{"compound": "Y3AlO6", "space_group": "Cmc21", "method": "MPB, on r2SCAN with the gap of HSE06", "minimum center-to-center spacing of two waveguides at a wavelength of 450 nm [nm]": 962}
{"compound": "Ca3V5O12", "space_group": "C2/c", "method": "r2SCAN+U", "formation energy per atom [eV/atom]": -2.8}
{"compound": "bismuth monosulfide", "space_group": "P-3m1", "method": "r2SCAN+rVV10", "Fermi-level DOS projected onto Bi 6s orbitals (per eV per Bi atom)": 0.005, "Fermi-level DOS projected onto Bi 6p orbitals (per eV per Bi atom)": 0.13, "Fermi-level DOS projected onto S 3p orbitals (per eV per S atom)": 0.017}
{"compound": "As4O2SeS3", "space_group": "P1", "method": "HSE06+D3(BJ)", "K_0 [GPa]": 21}
{"compound": "PtGe on an AlP(001) substrate", "method": "r2SCAN with HSE06 band edges", "remark": "this method failed a lab check: a barrier's change between two contacts on one III–V crystal; this method failed a lab check: a barrier's change between two nitrides or other such compounds on Si or Ge", "electron barrier height [eV]": 0.896, "hole barrier height [eV]": 1.36}
{"compound": "ordered BaSn0.5Ge0.5", "space_group": "Amm2", "method": "r²SCAN", "L* (CIELAB colour)": 70, "a* value": 2, "CIELAB b* (+ yellow, − blue)": -5, "colour coordinate C* (CIELAB)": 6}
{"compound": "ordered LaGa3.5Al0.5", "space_group": "P-4m2", "method": "r²SCAN", "reflectance at a wavelength of 450 nm [%]": 62, "reflectance at a wavelength of 550 nm [%]": 62, "reflectance at a wavelength of 633 nm [%]": 63, "reflectance at a wavelength of 650 nm [%]": 63}
{"compound": "BaPtSi2", "space_group": "Cmcm", "method": "r²SCAN", "distance between the nearest platinum and silicon atoms [Å]": 2.44, "distance between the nearest barium and silicon atoms [Å]": 3.30}
{"compound": "Ca3La4Co2", "space_group": "C2/m", "method": "r²SCAN", "main component V_zz of the EFG tensor at Co [×10²¹ V/m²]": -10.2, "EFG asymmetry parameter η at the Co site": 0.30, "magnitude of e²qQ/h at the Co site [MHz]": 103, "highest pure quadrupole resonance frequency of cobalt [MHz]": 21.9}
{"compound": "tetragonal PdHg(110)/rhombohedral NaInSe2(10-14) interface", "method": "r2SCAN+rVV10", "shortest interatomic distance across the interface [Å]": 2.61, "dipole potential step across the interface [eV]": 0.62}
{"compound": "BaHfTe3", "space_group": "Pnma", "system": "(101) surface, outermost layer a half-occupied layer of Te, subsurface Ba, from the bulk band edges", "method": "HSE06", "surface ionization potential [eV]": 4.7}
{"compound": "O-phase Ti2NbAl", "method": "r²SCAN", "reflectance at a wavelength of 450 nm [%]": 54, "reflectance at a wavelength of 550 nm [%]": 55, "reflectance at a wavelength of 633 nm [%]": 55, "reflectance at a wavelength of 650 nm [%]": 55}
{"compound": "eulytite-type BGO", "method": "HSE06", "ε_∞": 3.87, "lab value": "electronic permittivity 4.335 (cubic eulytite, single crystal, 300 K, IR reflectivity)"}
{"compound": "TiCr3Al2C2", "space_group": "P3m1", "method": "r²SCAN", "normalized volume derivative of the magnetic moment, (V/M)(dM/dV)": 2.63, "bulk modulus [GPa]": 153}
{"compound": "MnPaCl6", "space_group": "P-31m", "method": "r2SCAN+U+rVV10", "normalized first moment of the occupied Cl 3p projected density of states about the VBM [eV]": -4.13}
{"compound": "chromium(IV) oxide", "space_group": "Pbcn", "method": "r2SCAN+U", "harmonic volumetric phonon heat capacity ρc_v at 298 K calculated with r²SCAN+U [MJ/(m³·K)]": 3.16}